PBEsol predicts that CdHgS2 (P-4m2, no. 115) has a macroscopic Grüneisen parameter at 300 K of 0.374, an isobaric heat capacity C_p at T = 300 K of 93.32 J/(mol K) and an entropy (298.15 K) of 159.68 J/(mol K).
a learned potential, harmonic, on a structure that the potential relaxed and DFT didn't gives Na3LiBe2F8 (P2_1/c, no. 14) (element: Li) a first phononic band gap edge ratio from a machine-learned interatomic potential (upper/lower, 1 when there is no gap) of 1.05, a zero-point vibrational energy (ZPVE) from a machine-learning interatomic potential of 64.5 meV per atom, a vibrational contribution to the entropy at T = 298 K (ML potential) of 294 J/(mol K), an average vibrational frequency of Li from a machine-learning potential of 324 cm^-1 and an rms displacement of Li along one axis at 298 K from a machine-learned potential of 0.144 Å.
PET-OMAD-S (machine-learned potential) predicts that hexagonal NbB2 (under 4 GPa) has an entropy (298.15 K) of 39.81 J/(mol K). Experimentally, NbB2 (P6/mmm) at ambient pressure has a standard entropy of 37.7 J/(mol K) (298 K).
a learned potential, quasi-harmonic to first order, at constant pressure, on a structure that the potential relaxed and DFT didn't gives Na2TbTlPb4 (P4/mmm, no. 123) a C_p at 300 K (MLIP) of 204.0 J/(mol K).
PBEsol predicts that gamma-CuI (F-43m) has an orientation-averaged linear thermal expansion coefficient α_L(300 K) of 13.85 ppm/K, a macroscopic Grüneisen parameter at 300 K of 1.334, an isobaric heat capacity C_p at T = 300 K of 49.38 J/(mol K) and an entropy (298.15 K) of 88.88 J/(mol K). In the lab, it shows a linear thermal expansion coefficient of 19.2 10⁻⁶/K, a heat capacity of 54.06 J/(mol K) (powder, 298.15 K, low-temperature data of King et al.) and a standard entropy of 96.65 J/(mol K).
r²SCAN, harmonic predicts that Ru2CdTe (Fm-3m) (element: Te) has a ratio of the frequencies just above and just below the lowest phonon gap in r2SCAN (1 for a gapless spectrum) of 1.09, a zero-point energy (ZPE) calculated with r2SCAN of 25.2 meV per atom, a DFT (r2SCAN) vibrational entropy at T = 298 K of 149.6 J/(mol K), a harmonic heat capacity C_V at 298 K (r2SCAN) of 96.0 J/(mol K), a Te phonon band center from r2SCAN of 122 cm^-1 and an RMS displacement of Te along one axis at 298 K (r2SCAN) of 0.072 Å.
r²SCAN+U, harmonic gives Rb2TiF6 (P-3m1) (element: Ti) a ratio of upper to lower edge of the lowest phonon band gap (r2SCAN+U, 1 if no gap) of 1.06, a zero-point vibrational energy (ZPVE) calculated with r2SCAN+U of 44.8 meV per atom, a S_vib (298 K, r2SCAN+U) of 276.3 J/(mol K), a phonon heat capacity at 298 K in the harmonic approximation (r2SCAN+U) of 193.5 J/(mol K), an average vibrational frequency of Ti atoms (r2SCAN+U) of 362 cm^-1 and a square root of the one-axis MSD of titanium atoms at 298 K calculated with r²SCAN+U of 0.108 Å.
PBEsol predicts that Cd2TeSe (Cm, no. 8) has a macroscopic Grüneisen parameter at 300 K of 0.363, an isobaric heat capacity C_p at T = 300 K of 97.00 J/(mol K) and an entropy (298.15 K) of 183.32 J/(mol K).
PET-OMAD-S (machine-learned potential) gives Ba2MoWO8 (I-4, no. 82) an orientation-averaged linear thermal expansion coefficient α_L(300 K) of 13.57 ppm/K, a macroscopic Grüneisen parameter at 300 K of 1.230, an isobaric heat capacity C_p at T = 300 K of 238.1 J/(mol K) and an entropy (298.15 K) of 311.4 J/(mol K).
PBEsol gives rock salt RbBr an orientation-averaged linear thermal expansion coefficient α_L(300 K) of 40.05 ppm/K, a macroscopic Grüneisen parameter at 300 K of 1.640, an isobaric heat capacity C_p at T = 300 K of 52.32 J/(mol K) and an entropy (298.15 K) of 108.30 J/(mol K). Measurements on it find a linear thermal expansion coefficient of 38 10⁻⁶/K (NaCl type), a Grüneisen parameter of 1.43 (NaCl structure, 298 K, thermodynamic), a heat capacity of 51.2 J/(mol K) (283 K) and a standard entropy of 25.9 cal/(mol K) (298 K).
a learned potential, harmonic, at constant volume, on a structure that the potential relaxed and DFT didn't predicts that NaNiF3 (R3, no. 146) has a constant-volume heat capacity C_V at 298 K (MLIP, harmonic approximation) of 107.5 J/(mol K).
PET-OMAD-S (machine-learned potential) gives LiPt (P-6m2) a lowest optical-branch frequency at the BZ center (negative for an imaginary mode) of 223.2 cm^-1, an orientation-averaged linear thermal expansion coefficient α_L(300 K) of 8.168 ppm/K, a basal-plane linear expansion coefficient α_⊥ at 300 K of 7.688 ppm/K, a linear expansion coefficient α_∥c at 300 K of 9.127 ppm/K, a macroscopic Grüneisen parameter at 300 K of 1.099 and an isobaric heat capacity C_p at T = 300 K of 43.82 J/(mol K).
PET-MAD, harmonic (on a structure that the potential relaxed and DFT didn't) gives ThScIn6 (Fm-3m, no. 225) (element: Sc) a first phononic band gap edge ratio from a machine-learned interatomic potential (upper/lower, 1 when there is no gap) of 1, a zero-point vibrational energy (ZPVE) from a machine-learning interatomic potential of 17.9 meV per atom, a vibrational contribution to the entropy at T = 298 K (ML potential) of 370.4 J/(mol K), a constant-volume heat capacity C_V at 298 K (MLIP, harmonic approximation) of 195.2 J/(mol K), an average vibrational frequency of Sc from a machine-learning potential of 121 cm^-1 and an rms displacement of Sc along one axis at 298 K from a machine-learned potential of 0.139 Å.
PBEsol, harmonic predicts that AlB2-type LuB2 has a top-to-bottom frequency ratio of the lowest-lying gap in the PBEsol phonon spectrum (1 when there is no gap) of 1.94, a PBEsol zero-point energy of 78.2 meV per atom and a vibrational entropy at 298 K (PBEsol) of 49.8 J/(mol K).
a learned potential, quasi-harmonic to first order, at constant pressure, on a structure that the potential relaxed and DFT didn't predicts that Y4Pd3 (I-43d) has a C_p at 300 K (MLIP) of 172.9 J/(mol K).
PBEsol gives ScInN2 (P3m1, no. 156) a lowest optical-branch frequency at the BZ center (negative for an imaginary mode) of 121.5 cm^-1, an average electronic part of the relative permittivity of 6.943, an orientation-averaged linear thermal expansion coefficient α_L(300 K) of 3.118 ppm/K, a macroscopic Grüneisen parameter at 300 K of 0.589, an isobaric heat capacity C_p at T = 300 K of 76.84 J/(mol K) and an entropy (298.15 K) of 80.68 J/(mol K).
a learned potential, quasi-harmonic to first order, at constant pressure, on a structure that the potential relaxed and DFT didn't predicts that Ca2MgNi3N3 (C2/c, no. 15) has a C_p at 300 K (MLIP) of 184.5 J/(mol K).
PBEsol, quasi-harmonic to first order, at constant pressure, with the electrons' part, if any gives Ni3Al7 (Im-3m) an isobaric heat capacity C_p at 300 K (PBEsol) of 227 J/(mol K).
PET-OMAD-S (machine-learned potential) predicts that GaAlSb2 (R3m) has a lowest optical-branch frequency at the BZ center (negative for an imaginary mode) of 46.29 cm^-1, an orientation-averaged linear thermal expansion coefficient α_L(300 K) of 6.209 ppm/K, a basal-plane linear expansion coefficient α_⊥ at 300 K of 7.228 ppm/K, a linear expansion coefficient α_∥c at 300 K of 4.170 ppm/K, a macroscopic Grüneisen parameter at 300 K of 0.669 and an isobaric heat capacity C_p at T = 300 K of 93.56 J/(mol K).
PET-OMAD-S (machine-learned potential) predicts that LuOF (R-3m, no. 166) has a lowest optical-branch frequency at the BZ center (negative for an imaginary mode) of 98.62 cm^-1, an orientation-averaged linear thermal expansion coefficient α_L(300 K) of 11.50 ppm/K, a macroscopic Grüneisen parameter at 300 K of 1.582, an isobaric heat capacity C_p at T = 300 K of 65.16 J/(mol K) and an entropy (298.15 K) of 73.71 J/(mol K).
r²SCAN, quasi-harmonic to first order, at constant pressure, with the electrons' part, if any predicts that DyPdGa (Pnma) has a r2SCAN isobaric heat capacity at 300 K of 75.3 J/(mol K).
PET-MAD, anharmonic (SCPH), at 300 K, on a structure that the potential relaxed and DFT didn't predicts that Cs2GeF6 (Fm-3m, no. 225) (temperature: 300) has a MLIP-based SCPH volume V at T = 300 K of 20.90 Å3/atom and a SCPH vibrational entropy S_vib at 300 K (MLIP) of 279.9 J/(mol K). When it is measured, the volume is 20.18 Å³/atom (diffraction).
PBEsol, harmonic gives CoAl2O4 spinel a top-to-bottom frequency ratio of the lowest-lying gap in the PBEsol phonon spectrum (1 when there is no gap) of 1, a PBEsol zero-point energy of 81.0 meV per atom, a vibrational entropy at 298 K (PBEsol) of 94.5 J/(mol K) and a PBEsol harmonic phonon heat capacity C_V at 298 K of 120.4 J/(mol K). As measured, it has a standard entropy of 99.6 J/(mol K) (cubic, 298 K) and a heat capacity of 132.23 J/(mol K) (298 K).
PBEsol, harmonic, at constant volume gives Ir2BeSi (Fm-3m, no. 225) a PBEsol harmonic phonon heat capacity C_V at 298 K of 87.2 J/(mol K).
PBEsol gives nickeline (NiAs) (P63/mmc) a lowest optical-branch frequency at the BZ center (negative for an imaginary mode) of 114.0 cm^-1, an orientation-averaged linear thermal expansion coefficient α_L(300 K) of 12.20 ppm/K, a basal-plane linear expansion coefficient α_⊥ at 300 K of 10.85 ppm/K, a linear expansion coefficient α_∥c at 300 K of 14.89 ppm/K, a macroscopic Grüneisen parameter at 300 K of 1.972 and an isobaric heat capacity C_p at T = 300 K of 48.76 J/(mol K).
PBE predicts that Cu (Fm-3m, no. 225) has an orientation-averaged linear thermal expansion coefficient α_L(300 K) of 16.35 ppm/K, a macroscopic Grüneisen parameter at 300 K of 2.062, an isobaric heat capacity C_p at T = 300 K of 24.60 J/(mol K) and an entropy (298.15 K) of 33.23 J/(mol K). In the lab, it shows a linear thermal expansion coefficient of 17 10⁻⁶/K (mean value), a Grüneisen parameter of 1.96 (fcc, 298 K, from expansion, compressibility and heat capacity), a heat capacity of 24.5 J/(mol K) (300 K) and a standard entropy of 8.04 cal/(mol K) (298 K, third-law, heat capacities fitted to a universal curve, heat capacity integration).
PET-OMAD-S (machine-learned potential) predicts that CaMg2Bi2 (P-3m1, no. 164) (under 1 GPa) has a lowest optical-branch frequency at the BZ center (negative for an imaginary mode) of 60.92 cm^-1, an orientation-averaged linear thermal expansion coefficient α_L(300 K) of 16.06 ppm/K, a basal-plane linear expansion coefficient α_⊥ at 300 K of 13.79 ppm/K, a linear expansion coefficient α_∥c at 300 K of 20.61 ppm/K, a macroscopic Grüneisen parameter at 300 K of 1.401 and an isobaric heat capacity C_p at T = 300 K of 121.55 J/(mol K).
PET-OMAD-S (machine-learned potential) predicts that smithsonite (ZnCO3) has an orientation-averaged linear thermal expansion coefficient α_L(300 K) of 9.637 ppm/K, a macroscopic Grüneisen parameter at 300 K of 1.261, an isobaric heat capacity C_p at T = 300 K of 79.95 J/(mol K) and an entropy (298.15 K) of 81.55 J/(mol K). Experimentally, it has a linear thermal expansion coefficient of 23.51 10⁻⁶/K (calcite type, along c, 298 K), a heat capacity of 80.1 J/(mol K) (smithsonite, 298 K) and a standard entropy of 82.4 J/(mol K) (298.15 K).
PBEsol gives BaSr3Cl8 (Pm-3m, no. 221) an average electronic part of the relative permittivity of 3.029, an orientation-averaged linear thermal expansion coefficient α_L(300 K) of 22.82 ppm/K, a macroscopic Grüneisen parameter at 300 K of 1.808, an isobaric heat capacity C_p at T = 300 K of 299.3 J/(mol K), an entropy (298.15 K) of 464.9 J/(mol K) and a direction-averaged n(0) of 1.740.
PET-OMAD-S (machine-learned potential) predicts that BaAgBi (P63/mmc) has an entropy (298.15 K) of 158.04 J/(mol K).
PBEsol, harmonic gives Ba4N2ClF (R-3m, no. 166) a vibrational entropy at 298 K (PBEsol) of 326.4 J/(mol K), a min ω_ph(q) over cell-doubling q (PBEsol, < 0 if imaginary) of 17 cm^-1, an ω_max(Γ) (PBEsol, no NAC) of 420 cm^-1, an average phonon wavenumber in GGA-PBEsol of 132 cm^-1, a PBEsol zero-point energy of 24.6 meV per atom and a top-to-bottom frequency ratio of the lowest-lying gap in the PBEsol phonon spectrum (1 when there is no gap) of 1.
PBEsol predicts that fcc Pd has an orientation-averaged linear thermal expansion coefficient α_L(300 K) of 10.30 ppm/K, a macroscopic Grüneisen parameter at 300 K of 2.210, an isobaric heat capacity C_p at T = 300 K of 25.60 J/(mol K) and an entropy (298.15 K) of 35.88 J/(mol K). Measurements on it find a linear thermal expansion coefficient of 11.8 10⁻⁶/K (273 to 373 K), a Grüneisen parameter of 2.23 (fcc, 298 K, from expansion, compressibility and heat capacity), a heat capacity of 25.98 J/(mol K) (298.15 K) and a standard entropy of 37.8 J/(mol K) (298 K).